Simulation summary

perovskite-type LaRh3B by DFT (PBEsol) => near-Fermi-level density of states (DOS, window half-width ≈ 0.2 eV) 0.725 states/eV per atom, G_VRH 71.92 GPa, modulus of elasticity (Hill average) 191.2 GPa, elastic stiffness coefficient c11 326.7 GPa, elastic stiffness coefficient c12 116.3 GPa, elastic stiffness coefficient c44 55.51 GPa
PdO2 (Pnnm) by DFT (PBE) => bulk elastic modulus 177 GPa
CoPtPdNi (Pmmm) by PET-OMat-S (machine-learned potential) => lowest optical-branch frequency at the BZ center (negative for an imaginary mode) 114.2 1/cm
BaNiAs(101) (Pnma), no spin by r2SCAN meta-GGA => electron work function 1.78 eV
BaGaSbO (Pmc21) by r2SCAN, averaged at 300 K => average effective mass of holes 0.27 m_e
Ti3Bi (Pm-3n) by DFT (PBE) => volumetric mass density 7.81 g/cc, formation energy ΔE_cp relative to the most competing phases -11 meV atom⁻¹, E_coh 4.71 eV per atom, DOS at the Fermi level 2.03 per eV per atom
Hf2CuAl (I4/mmm), on the lattice of Ti2CuAl by r2SCAN+SOC => near-Fermi-level density of states (DOS, window half-width ≈ 0.2 eV) 0.733 states/eV per atom, mean carrier speed at the Fermi energy 4.891 10⁵ m/s
zinc-blende ZnSe (F-43m) by PET-OMAD-S (machine-learned potential) => G_VRH 27.93 GPa, modulus of elasticity (Hill average) 72.91 GPa, elastic stiffness coefficient c11 85.27 GPa, elastic stiffness coefficient c12 50.92 GPa, elastic stiffness coefficient c44 38.69 GPa, Hill-averaged Poisson ratio 0.305 [lab value: shear modulus 29.1 GPa, Young's modulus 67.2 GPa (polycrystal, 298 K, chemical vapour deposited), C11 80.96 GPa (cubic, single crystal, 298 K), C12 48.81 GPa (cubic, single crystal, 298 K), C44 44.1 GPa (298 K), Poisson's ratio 0.28 (zinc blende)]
NaH2S2O7F (P-1) by r2SCAN+rVV10 => V/N 12.9 Å³ per atom
MgOsB4 (Pbam) by r2SCAN meta-GGA => magnetic moment 0.00 μB/atom
ordered HgS0.5Se0.5 (P3m1), -2.4% biaxial strain in the (0001) plane by HSE06 hybrid DFT => computed band gap E_g 0.00 eV
KPaO3 (Pnma) by r2SCAN+rVV10 => magnetic moment 0.00 μB/atom
gamma-TiAl, -1.5% biaxial strain in the (001) plane by r2SCAN meta-GGA => lowest optical-branch frequency at the BZ center (negative for an imaginary mode) 276.0 1/cm
tetragonal BiOBr by r2SCAN+rVV10 => V/N 21.0 Å³ per atom [lab value: volume 20.64 Å³/atom (diffraction)]
Sm3AuO6 (P-1) by r2SCAN meta-GGA => volumetric mass density 8.52 g/cc, formation energy ΔE_cp relative to the most competing phases -10 meV atom⁻¹
rutile MnF2, double counting: following, kelvin: 600 by PBEsol+DMFT at 600 K, paramagnetic => PM-phase electronic gap within DMFT 5.9 eV, largest long-lived local moment along one axis in paramagnetic DMFT 4.9 μ_B, maximum DMFT instantaneous local moment √⟨m_z²⟩ 4.93 μ_B [lab value: MnF2 (rutile, P42/mnm): band gap 9.0 eV]
K2NbO3(OH) (Pc) by r2SCAN meta-GGA => V/N 13.9 Å³ per atom
KNbMoO6 (R3m) by HSE06 hybrid DFT => computed smallest direct band-gap energy E_g,dir 3.25 eV
SrCuZn (Pnma) by r2SCAN meta-GGA => magnetic moment 0.00 μB/atom
La2Y4Os9Al3 (R-3m) by r2SCAN meta-GGA => ΔH_f -0.32 eV per atom
MoSSe (P63mc), sheet, 1 layer by LDA (VWN) => hole effective mass (harmonic mean over directions) 0.670 m_e
MgSO4·H2O (C2/c) by r2SCAN+rVV10 => computed band gap E_g 6.47 eV
rock-salt PbSe (Fm-3m) by DFT (PBEsol) => lattice thermal conductivity at 300 K, averaged over x, y and z 1.908 W/m·K, isotropic average of the lattice thermal conductivity tensor at 300 K in the absence of isotopic disorder 1.918 W/m·K [lab value: thermal conductivity 1.7 W/(m K) (cubic, single crystal, 300 K)]
KBiS2 (R-3m) by DFT (PBE) => V/N 28.1 Å³ per atom [lab value: volume 27.18 Å³/atom (293 K, diffraction)]